Computed values

Mg vacancy (v$_{Mg}$) diffusion in MgP$_4$ in P2$_1$/c (ion charge: 2, path: the easiest that leads in all three directions) was studied in r²SCAN on a learned potential's paths, where its migration energy for three-dimensional diffusion equals 1.89 eV.

CaIr$_2$As$_2$ in I4/mmm (in the SrIr$_2$As$_2$ lattice) was studied in HSE06, where its N(E) within ~0.2 eV of E$_F$ equals 0.333 states/eV per atom.

Within vdW-DF-cx, AlGeTe in R$\bar{3}$m is found to have a net spin moment of 0.0 μ_B/atom.

Mg$_{14}$SnSb in P$\bar{6}$m2 was studied in r²SCAN, where its real relative permittivity (n² − k²) at 633 nm equals -32 and its absorptive part ε$_2$ of the complex permittivity for 633 nm light equals 23.

Rb$_2$CoBr$_4$ in Pnma was studied in r²SCAN+U+rVV10, where its shortest Co–Br bond length equals 2.39 Å and its shortest Rb–Br bond length equals 3.40 Å.

Ta$_4$BC$_2$ in Cmcm was studied in r²SCAN, where its free-carrier plasma energy without interband screening equals 3.43 eV, its lowest principal unscreened plasma frequency equals 3.01 eV, its lowest plasmon energy equals 23.21 eV, its negative of the ratio of the real to the imaginary part of the permittivity at 633 nm equals 0.06, its opaque-surface solar absorptance α$_{sol}$ equals 43 % and its visible light transmittance of a 10 nm film equals 22 %.

TbCoO$_3$ in Pnma (at 300 kelvin) was studied in r²SCAN+U, where its third- to second-order force ratio F$_3$/F$_2$ in percent at classical thermal displacements equals 14, its percent 4-phonon contribution to τ⁻¹ of heat-carrying phonons equals 4 and its coherence contribution to lattice thermal conductivity in percent equals 4.

Within r²SCAN, Sc$_3$Sn$_5$ in Fddd is found to have a Sn–Sn nearest-neighbor distance of 2.84 Å and a shortest Sc–Sn bond length of 2.95 Å.

La6Sn2Ge in Amm2 was studied in r²SCAN, where its La 5d contribution to N(E$_F$) in states per eV per La atom equals 0.79, its La 4f contribution to N(E$_F$) in states per eV per La atom equals 0.084, its Sn 5s contribution to N(E$_F$) in states per eV per Sn atom equals 0.007, its Sn 5p contribution to N(E$_F$) in states per eV per Sn atom equals 0.21, its Ge 4s contribution to N(E$_F$) in states per eV per Ge atom equals 0.019 and its Ge 4p contribution to N(E$_F$) in states per eV per Ge atom equals 0.21.

Zr3NbN4 in Pm-3m was studied in r²SCAN, where its shear elastic modulus equals 156 GPa and its modulus of elasticity equals 393 GPa.

Within r²SCAN+rVV10, Pt(111) on YF3(001) (β-YF3 structure) is found to have an equilibrium interfacial distance d$_0$ of 2.29 Å.

Within r²SCAN+rVV10, C10H8O6Pb in C2/c is found to have an E_above_hull of 173 meV per atom, a cohesive energy E$_c$ of 5.19 eV per atom, a crystal density of 2.99 g/cc and a formation energy per atom including spin-orbit coupling of -0.535 eV per atom.

Within r²SCAN+U, CaFe$_2$O$_4$ in Fd$\bar{3}$m is found to have an E(VB) − E(VB−1) in the spin channel of the valence-band maximum of 0.00 eV.

Within MS2, Ca2MgSi2O7 in P-421m is found to have a C33 of 160 GPa, a C44 of 27.1 GPa and a C66 of 62.1 GPa. Experiment gives it a C33 of 151 GPa (295 K, piezoelectric resonance), a C44 of 30 GPa (295 K, piezoelectric resonance) and a C66 of 54 GPa (295 K, piezoelectric resonance).

Within r²SCAN + spin-orbit coupling, Cs2ZnH4 in Pnma is found to have a VB spin splitting of 0.00 meV, a spin-splitting parameter α of the valence band of 0.00 eV Å, a magnitude of the conduction-band spin splitting of 0.00 meV and a SOC-induced spin-splitting parameter α (conduction band) of 0.00 eV Å.

Within HSE06, Ba2InAlO5 in P4/ncc is found to have a calculated lowest direct bandgap of 2.92 eV, a crystal density of 5.32 g/cc and an energy above the lowest-energy combination of other phases of 236 meV per atom.